{"formula": "In4AsP3", "sg": "Pm-3m", "case": "-2% uniaxial strain along [110]", "xc": "DFT-HSE06", "remark": "without LO-TO splitting", "highest-frequency Γ mode without LO–TO splitting [cm-1]": 266}
{"formula": "InGaPAs", "sg": "R3m", "case": "-3% biaxial strain in the (0001) plane", "xc": "DFT-HSE06", "remark": "without LO-TO splitting", "highest-frequency Γ mode without LO–TO splitting [cm-1]": 373}
{"formula": "O₇Sc₂Sr₃", "sg": "I4/mmm", "xc": "MACE-MPA-0 (machine-learned potential)", "remark": "without LO-TO splitting", "highest-frequency Γ mode without LO–TO splitting [cm-1]": 539}
{"formula": "AsCsKLi₄P", "sg": "Pmm2", "case": "using the CsRbLi₄AsP cell parameters", "xc": "DFT-r2SCAN", "remark": "without LO-TO splitting", "highest-frequency Γ mode without LO–TO splitting [cm-1]": 454}
{"formula": "omega-Nb", "sg": "P6/mmm", "xc": "EAM (force field)", "remark": "without LO-TO splitting", "highest-frequency Γ mode without LO–TO splitting [cm-1]": 120}
{"formula": "Li3As", "sg": "Pm-3n", "xc": "DFT-PBEsol", "remark": "without LO-TO splitting", "highest-frequency Γ mode without LO–TO splitting [cm-1]": 558}
{"formula": "In2Ga2PAs3", "sg": "R3m", "case": "at 4 GPa", "xc": "DFT-PBEsol", "remark": "without LO-TO splitting", "highest-frequency Γ mode without LO–TO splitting [cm-1]": 338}
{"formula": "CuH₆O₁₄Pb₄S₂", "sg": "P-1", "xc": "DFT-r2SCAN", "remark": "without LO-TO splitting", "highest-frequency Γ mode without LO–TO splitting [cm-1]": 3721}
{"formula": "H₆NaOsY", "sg": "F-43m", "case": "at 8 GPa", "xc": "DFT (LDA)", "remark": "without LO-TO splitting", "highest-frequency Γ mode without LO–TO splitting [cm-1]": 1996}
{"formula": "cubic TeZn", "case": "+6.75% shear, axes [001] and [110]", "xc": "DFT-PBEsol", "remark": "without LO-TO splitting", "highest-frequency Γ mode without LO–TO splitting [cm-1]": 186, "lab value": "unstrained TeZn (zinc blende, F-43m): highest zone-centre phonon 177 cm⁻¹ (single crystal, 300 K, off-resonance Raman)"}
{"formula": "AgNb₈", "sg": "I4/mmm", "case": "(001) in-plane biaxial strain of -0.5%", "xc": "DFT-r2SCAN", "remark": "without LO-TO splitting", "highest-frequency Γ mode without LO–TO splitting [cm-1]": 228}
{"formula": "Lu₂MgZn", "sg": "P4/mmm", "case": "using the MgLa₂Zn cell parameters", "xc": "vdW-DF2", "remark": "without LO-TO splitting", "highest-frequency Γ mode without LO–TO splitting [cm-1]": 136}
{"formula": "Cs₂O₄S", "sg": "Pnma", "xc": "PET-OMAD, harmonic, on a structure that the potential relaxed and DFT didn't", "remark": "without LO-TO splitting", "highest-frequency Γ mode without LO–TO splitting [cm-1]": 1110}
{"formula": "Hf₂O₈SiSn", "sg": "Immm", "xc": "PET-OMAD-S (machine-learned potential)", "remark": "without LO-TO splitting", "highest-frequency Γ mode without LO–TO splitting [cm-1]": 804}
{"formula": "Hf₂RhV₃", "sg": "R-3m", "xc": "DFT-HSE06", "remark": "without LO-TO splitting", "highest-frequency Γ mode without LO–TO splitting [cm-1]": 344}
{"formula": "Cd₃SSe₅Zn₃", "sg": "P3m1", "xc": "PET-OMat-S+D3(BJ) (machine-learned potential)", "remark": "without LO-TO splitting", "highest-frequency Γ mode without LO–TO splitting [cm-1]": 289}
{"formula": "VF5", "sg": "P4/n", "xc": "HSE06+D3", "remark": "without LO-TO splitting", "highest-frequency Γ mode without LO–TO splitting [cm-1]": 828}
{"formula": "Mn₂O₁₀P₃", "sg": "P2₁/m", "xc": "r2SCAN+U", "remark": "has imaginary modes; without LO-TO splitting", "highest-frequency Γ mode without LO–TO splitting [cm-1]": 1196}
{"formula": "GaI₅K₄", "sg": "I4", "xc": "DFT-PBEsol", "remark": "without LO-TO splitting", "highest-frequency Γ mode without LO–TO splitting [cm-1]": 116}
{"formula": "GePt₂SbSr", "sg": "P4/nmm", "xc": "PET-OMAD-S (machine-learned potential)", "remark": "without LO-TO splitting", "highest-frequency Γ mode without LO–TO splitting [cm-1]": 222}
{"formula": "PbTi₂", "sg": "P6₃/mmc", "xc": "DFT-r2SCAN", "remark": "without LO-TO splitting", "highest-frequency Γ mode without LO–TO splitting [cm-1]": 262}
{"formula": "Co₄Ni₂Pd", "sg": "R3m", "xc": "MACE-MPA-0 (machine-learned potential)", "remark": "without LO-TO splitting", "highest-frequency Γ mode without LO–TO splitting [cm-1]": 257}
{"formula": "Al₂AsIn₂P₃", "sg": "P-4m2", "case": "+3% strain along [110], no Poisson relaxation", "xc": "DFT-HSE06", "remark": "without LO-TO splitting", "highest-frequency Γ mode without LO–TO splitting [cm-1]": 410}
{"formula": "Al₂Ni₃PdTi₂", "sg": "P-4m2", "case": "+3% shear, axes [001] and [100]", "xc": "DFT-PBEsol", "remark": "without LO-TO splitting", "highest-frequency Γ mode without LO–TO splitting [cm-1]": 355}